r2SCAN predicts that SiTa in Pnma, No. 62 has an atomic volume of 15 Å³/atom.

r2SCAN predicts that Hf3CTe in Cmcm has an atomic volume of 18 Å³/atom.

When KBr (Fm-3m) is measured, the volume is 35.94 Å³/atom (diffraction). PET-OMat-S+D3(BJ) (machine-learned potential) gives rocksalt potassium bromide an atomic volume of 35 Å³/atom.

r2SCAN gives boron monoxide in Pnnm, No. 58 an atomic volume of 11 Å³/atom.

MACE-MPA-0+D3(BJ) (machine-learned potential) predicts that lutetium orthoniobate in P4/nbm, No. 125 has an atomic volume of 12 Å³/atom.

PBEsol gives C3Sr2 in I-43d, No. 220 an atomic volume of 17 Å³/atom.

HSEsol predicts that BrClTl in Fmm2, No. 42 has an atomic volume of 35 Å³/atom.

Measurements on Na2Ge2Se5 (Pna21) find a volume of 26.54 Å³/atom (293 K, diffraction). PBEsol predicts that Na2Ge2Se5 in P21/c has an atomic volume of 28 Å³/atom.

HSE06 gives AsO4Ta in Pnna, No. 52 an atomic volume of 13 Å³/atom.

PBEsol predicts that Ni2VZn in P4/mmm, No. 123 has an atomic volume of 11 Å³/atom.

In experiments on BaCo2O8P2 (R-3), the volume is 12.15 Å³/atom (298 K, diffraction). r²SCAN+U predicts that BaCo2O8P2 in R-3, No. 148 has an atomic volume of 12 Å³/atom.

r²SCAN+U predicts that B2CrO6Y in R-3, No. 148 has an atomic volume of 10 Å³/atom.

In experiments on SmI3·9H2O (Pmmn), the volume is 13.13 Å³/atom (diffraction). HSE06+D3 predicts that SmI3·9H2O in Pmmn, No. 59 has an atomic volume of 13 Å³/atom.

HSE06 predicts that rhombohedral trinickel carbide has an atomic volume of 10 Å³/atom.

r2SCAN gives NbPd9V2 in P4/mmm, No. 123 an atomic volume of 15 Å³/atom.

r2SCAN predicts that Ge3Nb4W in I4/mcm, No. 140 has an atomic volume of 16 Å³/atom.

r2SCAN gives Ge4IrLa2Pd3 in P-4m2, No. 115 an atomic volume of 19 Å³/atom.

r²SCAN+rVV10 predicts that Cu2GaBS4 in I-42m has an atomic volume of 16 Å³/atom.

r2SCAN predicts that AgY6Zn5 in Cmmm, No. 65 has an atomic volume of 23 Å³/atom.

PBEsol gives GaNi4Ti in Cmmm, No. 65 an atomic volume of 12 Å³/atom.

r2SCAN predicts that EuGeRu in P4/nmm, No. 129 has an atomic volume of 21 Å³/atom.

MACE-MPA-0 (machine-learned potential) predicts that Co4FeGa2Mn in P4/mmm, No. 123 has an atomic volume of 12 Å³/atom.

SOGGA11 predicts that SrSiF in R-3m (remark: doubtful: it relaxed to a cell whose proportions differ from the given one's by over 8%) has an atomic volume of 23 Å³/atom.

r²SCAN+rVV10 predicts that rhombohedral cesium tribromogermanate in R3m, No. 160 has an atomic volume of 35 Å³/atom.